Calculated properties

hexagonal MoZrN₂ (P6̄m2) / PBEsol (remark: without LO-TO splitting) / ω_max(Γ) 542 cm-1
Al2PN (P-4m2) / PBEsol (remark: without LO-TO splitting) / ω_max(Γ) 531 cm-1
Heusler Pd₂LiGe / PBEsol / theoretical density 9.045 g/cm^3 / average distance from each atom to its closest neighbor 2.593 angstrom / lattice parameter a 5.988 angstrom / mean bond length between the Pd site and its 8 nearest neighbours 2.593 angstrom; vs measured: a = 6.008 Å (Heusler L21, 300 K, powder XRD)
zinc-blende ZnS, -0.75% axial strain in the [111] direction / MACE-MPA-0 (machine-learned potential) / strain energy 0.411 meV per atom / uniaxial stress σ (positive in tension) -0.867 GPa
tetragonal LaC₂, (001) plane strained biaxially by -1.2% / PET-OMat-S (machine-learned potential) / strain energy 3.125 meV per atom / mean in-plane stress σ∥ (positive = tensile) -2.517 GPa
rhombohedral FeBa₂GeO₆ (R3̄m) / r²SCAN+U / theoretical density 6.35 g/cm^3 / E_hull (compound itself excluded from the hull) 29 meV per atom
RuCuNb2 (P4/mmm) / PBEsol / Debye temperature from elastic constants 322.6 K
tetragonal IrLaSi₃ (I4mm), +2% (001) biaxial strain, out-of-plane dimension fixed / PBE / DOS within ~0.2 eV of EF 0.344 states/eV per atom / strain energy 12.08 meV per atom / mean in-plane stress σ∥ (positive = tensile) 5.110 GPa